DFT results

Crystal & Symmetry & Case & lab value & Theory & Remark & Calculated band gap E$_g$ [eV] \\
\hline
In$_3$S & R$\bar{3}$m & - & - & r²SCAN+rVV10 & - & 0.00 \\
Mo0.256W0.744S2 & R3m & random alloy & - & HSE06 & - & 1.55 \\
GaCu$_2$Te$_2$S & Cc & - & - & HSE06 & - & 0.00 \\
Mg$_3$HgTe$_4$ & Amm2 & -1% [001] uniaxial strain & - & CAM-B3LYP & - & 4.21 \\
LiO & C2/m & at 3 GPa & LiO (P63/mmc) at ambient pressure: optical gap 3.0 eV (powder, 295 K, UV/Vis diffuse reflectance) & HSE06 & - & 5.04 \\
Ta2Se3 & P21/m & - & - & HSE06 & - & 0.00 \\
δ-Sb$_2$Te & - & (10$\bar{1}$0) in-plane biaxial strain of +1.5%, no out-of-plane cell relaxation & - & r²SCAN+D4 & - & 0.00 \\
Ba2AlNbO6 & Fm-3m & +1% uniaxial strain along [111] & - & WC & - & 3.01 \\
Al$_2$NiZr$_6$ & P$\bar{6}$2m & - & - & r2SCAN & - & 0.00 \\
Sr2YbNbO6 & P21/c & - & - & HSE06 & - & 4.87 \\
γ-sodium hexafluorozirconate & - & - & - & r2SCAN & - & 7.23 \\
ZnNa$_6$F$_8$ & Fm$\bar{3}$m & - & - & r2SCAN & - & 5.76 \\
Al$_2$In$_2$AsSb$_3$ & P$\bar{4}$m2 & - & - & HSEsol & - & 1.02 \\
SnBeAsP & Cc & - & - & HSE06 & - & 1.39 \\
Ir$_4$RuFe$_3$ & Pmma & - & - & HSE06 & - & 0.00 \\
strontium metatantalate & C2/m & (100) in-plane biaxial strain of +1.5%, no out-of-plane cell relaxation & unstrained SrTa2O6 (orthorhombic, Pnma): band gap 4.4 eV & HSE06 & - & 5.69 \\
FeLaBa$_2$O$_5$ & P2$_1$/c & - & - & HSE06 & - & 4.40 \\
GaMg$_2$PN$_4$ & Pmn2$_1$ & (001) in-plane biaxial strain of +1.6%, no out-of-plane cell relaxation & - & M05 & - & 4.98 \\
Al3N2P & Imm2 & - & - & HSE06 & - & 0.47 \\
Hg$_5$S$_3$Te$_2$ & I$\bar{4}$m2 & - & - & HISS & - & 0.17 \\
SnSc$_2$Ag$_3$Se$_6$ & C2/m & - & - & r2SCAN & - & 0.00 \\
Cr$_4$NbHf & F$\bar{4}$3m & +3% (110) biaxial strain & - & HSE06 & - & 0.00 \\
AlCu$_3$Ni$_3$Pt & R3m & - & - & HSE06 & - & 0.00 \\
Co$_2$K$_3$O$_4$ & C2/c & - & - & HSE06 & - & 2.61 \\
Rb2PbPuTe4 & P2/m & - & - & HSE06 & HSE06 closes the semilocal gap, though in our runs on magnetic salts it nearly always widened so narrow a gap, so its electrons may have settled in another state & 0.00 \\
niobium tetrafluoride & I4/mmm & - & - & GW (G0W0 from r²SCAN) & - & 3.21 \\
Bi$_3$InLa & P2$_1$/m & - & - & r²SCAN+rVV10 & - & 0.00 \\
Al$_4$SrBaO$_8$ & P1 & - & - & HSE06 & - & 5.87 \\
TbBr$_2$Cl & C2/m & - & - & HSE06 & 4f levels left out & 5.01 \\
B$_2$NAs & P$\bar{4}$m2 & - & - & QSGW & - & 1.04 \\
ReNa$_3$O$_5$ & P3$_1$21 & - & - & r2SCAN & - & 2.92 \\
SnGa$_3$Cu$_2$Sc$_6$ & I4mm & - & - & r2SCAN & - & 0.00 \\